{"formula": "LaLu2Cu", "sg": "P4mm", "xc": "HSE12s", "DOS near EF (about ±0.2 eV) [states/eV per atom]": 1.205, "average Fermi velocity [10⁵ m/s]": 2.451}
{"formula": "olivine-type Mg2S4Si", "case": "Si-on-S antisite, 8d site (0.17, 0.52, 0.25)", "xc": "DD-RSH-CAM", "remark": "further charges may be stable", "charge-state transition level (0/−1) referenced to the VBM [eV]": 3.06, "charge-state transition level (0/−1) under the CBM [eV]": 1.73, "charge-state transition level (−1/−2) referenced to the VBM [eV]": 3.87, "charge-state transition level (−1/−2) under the CBM [eV]": 0.92}
{"formula": "BF2KO", "sg": "P21/c", "xc": "r2SCAN meta-GGA", "average volume per atom [A^3/atom]": 13.2, "observed": "volume 13.36 Å³/atom (296 K, diffraction)"}
{"formula": "Ag2PdZn9", "sg": "P-1", "xc": "r2SCAN meta-GGA", "ρλ along the worst axis [×10⁻¹⁶ Ω m²]": 13.3}
{"formula": "AsHNa4O5", "sg": "Pnma", "xc": "r2SCAN shifted to the HSE06 gap", "na(589 nm)": 1.57, "real part of the refractive index for E ∥ b at 589 nm": 1.57, "refractive index along the c axis at 589 nm": 1.58}
{"formula": "AlCoNi2", "sg": "F-43m", "xc": "r2SCAN meta-GGA", "imaginary dielectric function ε2 (interband only) at 3 eV": 9.9, "imaginary dielectric function ε2 (interband only) at 5 eV": 6.2}
{"formula": "Ruddlesden–Popper Cs2SnI2Cl2", "sg": "I4/mmm", "case": "electrons", "xc": "r2SCAN with spin–orbit coupling", "900 K Seebeck coefficient when doped to 1e+18 carriers per cubic centimeter [uV/K]": -561, "900 K Seebeck coefficient when doped to 1e+19 carriers per cubic centimeter [uV/K]": -364, "900 K Seebeck coefficient when doped to 1e+20 carriers per cubic centimeter [uV/K]": -181, "900 K Seebeck coefficient when doped to 1e+21 carriers per cubic centimeter [uV/K]": -79}
{"formula": "In2S5Si", "sg": "P21/c", "xc": "r2SCAN+rVV10", "formation energy [eV per atom]": -0.69}
{"formula": "C2Ta2VW", "sg": "Pm", "xc": "r2SCAN meta-GGA", "average volume per atom [A^3/atom]": 12.7}
{"formula": "MgPH", "sg": "Ama2", "xc": "HSEsol", "formation energy [eV per atom]": -0.41}
{"formula": "Cu3Te4", "sg": "C2/m", "xc": "r2SCAN meta-GGA", "imaginary dielectric function ε2 (interband only) at 3 eV": 5.7, "imaginary dielectric function ε2 (interband only) at 5 eV": 5.8}
{"formula": "B2BaF2O6Zn3", "sg": "P-3", "case": "(10-10)-oriented surface, ZnF (out of ZnBF) termination above O, B (out of ZnBF) and O, from the bulk band edges", "xc": "r2SCAN meta-GGA", "surface electron affinity [eV]": 3.32}